Computed values

Within HSE06, a random mixed crystal of Ge$_{0.25}$Sn$_{0.75}$S (space group Pnma) is found to have a theoretical band gap with spin-orbit coupling of 1.30 eV, a theoretical least direct gap of 1.67 eV and a theoretical gap bowing of 0.22 eV. In the lab, Ge0.25Sn0.75S (Pnma) shows a band gap of 1.27 eV (nanostructure, diffuse reflectance) and a smallest direct gap of 1.31 eV (nanostructure, diffuse reflectance).
Sr3PtAu3 (space group C2/m) was studied in r²SCAN, where its theoretical band gap with spin-orbit coupling equals 0.00 eV.
Within HSE06, Zr$_{3}$HfSr$_{2}$Ba$_{2}$O$_{12}$ (space group Pm) is found to have a theoretical band gap with spin-orbit coupling of 5.07 eV.
TaRhPtCu (space group I-4m2) was studied in r²SCAN, where its theoretical band gap with spin-orbit coupling equals 0.00 eV.
A random alloy of Sr0.75Ca0.25WO4 (space group I41/a) was studied in HSE06, where its theoretical band gap with spin-orbit coupling equals 5.92 eV and its theoretical gap bowing equals 0.04 eV.
strontium palladium gold arsenide (SrPdAuAs$_{2}$) (space group P4/nmm) was studied in r²SCAN, where its theoretical band gap with spin-orbit coupling equals 0.00 eV.
Ta4WS8 (space group P63/mmc) was studied in r²SCAN, where its theoretical band gap with spin-orbit coupling equals 0.00 eV.
A random mixed crystal of Ca$_{2}$Ga$_{0.714}$Al$_{1.286}$O$_{5}$ (space group Ima2) was studied in HSE06, where its theoretical band gap with spin-orbit coupling equals 4.83 eV and its theoretical gap bowing equals 0.07 eV.
Within r²SCAN, zirconium niobium antimonide (Zr$_{3}$NbSb) (space group C2/m) is found to have a theoretical band gap with spin-orbit coupling of 0.00 eV.
lead bismuth telluride (Pb$_{2}$Bi$_{2}$Te$_{5}$) (space group P-3m1) was studied in r2SCAN+rVV10, where its theoretical band gap with spin-orbit coupling equals 0.00 eV.
Within r²SCAN, intermetallic La$_{4}$Ir$_{2}$Au (space group Pnma) is found to have a theoretical band gap with spin-orbit coupling of 0.00 eV.
A random mixed crystal of YNb$_{0.9}$Ta$_{0.1}$O$_{4}$ (space group C2/c) was studied in HSE06, where its theoretical band gap with spin-orbit coupling equals 5.25 eV, its theoretical least direct gap equals 5.41 eV and its theoretical gap bowing equals 0.50 eV.
Co2Ta9Se6 (space group P-62m) was studied in r²SCAN, where its theoretical band gap with spin-orbit coupling equals 0.00 eV.
potassium cobalt neptunium sulfide (KCoNpS$_{3}$) (space group P2$_{1}$/m) was studied in r²SCAN, where its theoretical band gap with spin-orbit coupling equals 0.05 eV.
Al$_{3}$Ga$_{12}$BP$_{16}$ (space group I-43m) was studied in r2SCANh, where its theoretical band gap with spin-orbit coupling equals 2.24 eV, its density equals 3.77 g/cm³ and its energy above competing phases equals 38 meV/atom.
Within r²SCAN, Ba2MnReO6 (space group Fm-3m) is found to have a theoretical band gap with spin-orbit coupling of 0.00 eV.
Ag5Al25Se2S38 (space group C2) was studied in HSE06, where its theoretical band gap with spin-orbit coupling equals 2.14 eV, its density equals 3.30 g/cm³ and its energy above competing phases equals 40 meV/atom.
Within r2SCAN+rVV10, CdSnAs2 (space group P-4m2) is found to have a theoretical band gap with spin-orbit coupling of 0.00 eV. As measured, CdSnAs2 (chalcopyrite, I-42d) has a band gap of 0.26 eV (0 K).
Within r²SCAN, intermetallic Sc$_{2}$HfRh$_{3}$ (space group Cmmm) is found to have a theoretical band gap with spin-orbit coupling of 0.00 eV.
SrLa2SnO (space group P4/mmm) was studied in r2SCAN+rVV10, where its theoretical band gap with spin-orbit coupling equals 0.00 eV.
strontium plutonium hafnium nitride (Sr$_{2}$PuHfN$_{4}$) (space group P2/m) was studied in r²SCAN, where its theoretical band gap with spin-orbit coupling equals 0.00 eV.
Within r²SCAN, barium gold gallium germanide (Ba$_{2}$Au$_{4}$GaGe$_{3}$) (space group P-4m2) is found to have a theoretical band gap with spin-orbit coupling of 0.00 eV.
PtCu5Zn6 (space group Cmmm) was studied in r²SCAN, where its theoretical band gap with spin-orbit coupling equals 0.00 eV.
intermetallic Mn$_{2}$Rh$_{3}$Ir$_{3}$ (space group Pmmm) was studied in r²SCAN, where its theoretical band gap with spin-orbit coupling equals 0.00 eV.
intermetallic EuPaIr$_{2}$ (space group Pmmn) was studied in r²SCAN, where its theoretical band gap with spin-orbit coupling equals 0.00 eV.
Within r²SCAN, intermetallic Sc$_{4}$Ir$_{3}$Ga (space group P4/mmm) is found to have a theoretical band gap with spin-orbit coupling of 0.00 eV.
Bi25GaO39 (space group P1) was studied in HSE06, where its theoretical band gap with spin-orbit coupling equals 3.15 eV.
Within r²SCAN, intermetallic PdAg$_{6}$Au$_{5}$ (space group Immm) is found to have a theoretical band gap with spin-orbit coupling of 0.00 eV.
Within r²SCAN, intermetallic AgGaSn$_{3}$ (space group C2/m) is found to have a theoretical band gap with spin-orbit coupling of 0.00 eV.
calcium platinum silicide (CaPt$_{2}$Si$_{3}$) (space group C2/m) was studied in r²SCAN, where its theoretical band gap with spin-orbit coupling equals 0.00 eV.
Ta$_{3}$CSe$_{3}$ (space group R-3) was studied in HSE06, where its theoretical band gap with spin-orbit coupling equals 0.00 eV.
nickel vanadium telluride (NiVTe$_{5}$) (space group Cmcm) was studied in r2SCAN+rVV10, where its theoretical band gap with spin-orbit coupling equals 0.00 eV.